First-principles data

Task: estimate the HSE06 result for orthorhombic Mg4YAg (001) (space group Pmma) (7.6 Å slab).
Answer: DOS within ~0.2 eV of E_F 0.683 states/eV per atom

Q: What does r2SCAN give for tetragonal Cu4Te2SeS (space group I-42m)?
A: The V/N is 21 A^3/atom.

Q: What does r2SCAN give for EuPdGe3 (space group I4mm)?
A: The net magnetic moment μ is 0.0 μ_B/atom.

Task: estimate the MACE-MPA-0 (machine-learned potential) result for pyrite TiO2.
Answer: V/N 10 A^3/atom
In the lab, TiO2 (P42/mnm) shows a volume of 10.41 Å³/atom (diffraction).

Task: estimate the MACE-MPA-0 (machine-learned potential) result for tetragonal TaBiO5 (space group P4/n).
Answer: lowest optical phonon frequency at Γ (imaginary shown as negative) -38.00 1/cm

Task: estimate the r2SCAN result for LiNbO3-type ZnGeO3 (space group R3c).
Answer: maximum phonon frequency 751 1/cm, average phonon frequency 380 1/cm, Debye characteristic temperature from the first moment of the phonon spectrum 730 K, width of the largest phonon bandgap 19 1/cm, energy of zero-point lattice vibrations 70.8 meV per atom and specific heat at constant volume at 298 K 0.499 J/g·K

Task: estimate the r2SCAN result for orthorhombic Sr2MgSnS5 (space group Cmc2_1).
Answer: electronic band gap at the r2SCAN level without SOC 1.00 eV

Q: What does r2SCAN give for hexagonal Ba2Au3Ga6 (space group P-62m)?
A: The zz component of the Ba electric-field-gradient tensor in its principal axis system is -3.94 ×10²¹ V/m², the barium electric field gradient (EFG) asymmetry parameter is 0.00, the Ba quadrupolar coupling constant C_Q (absolute value) is 22.5 MHz and the highest Ba NQR frequency is 11.2 MHz.